Simulation summary

As1 Cs1 Mn1 (P4/nmm, tetragonal); r2SCAN meta-GGA; average volume per atom: 29.4 Å³/atom
Co1 Cu2 Sn1 (Fm-3m, cubic); DFT (PBEsol); average volume per atom: 13.3 Å³/atom
Ni4 P2 Zr1 (P42/mnm, tetragonal); r²SCAN+rVV10; average volume per atom: 11.9 Å³/atom
Ge1 N1 Na1 O1 (Pca21, orthorhombic); r2SCAN meta-GGA; average volume per atom: 12.9 Å³/atom
silver mercuric iodide (P-42m, tetragonal); r2SCAN meta-GGA; average volume per atom: 38.5 Å³/atom [lab value: volume = 36.41 Å³/atom (diffraction)]
cubic niobium-three-tin; DFT (PBEsol); average volume per atom: 18.2 Å³/atom [lab value: volume = 18.49 Å³/atom (diffraction)]
AlB2-type yttrium disilicide; DFT (PBE); average volume per atom: 19.2 Å³/atom [lab value: volume = 17.53 Å³/atom (diffraction)]
Al2 Ti1 (Fm-3m, cubic); PET-OMAD-S (machine-learned potential); average volume per atom: 19.4 Å³/atom [lab value: Al2 Ti1 (Cmmm): volume = 16.09 Å³/atom (diffraction)]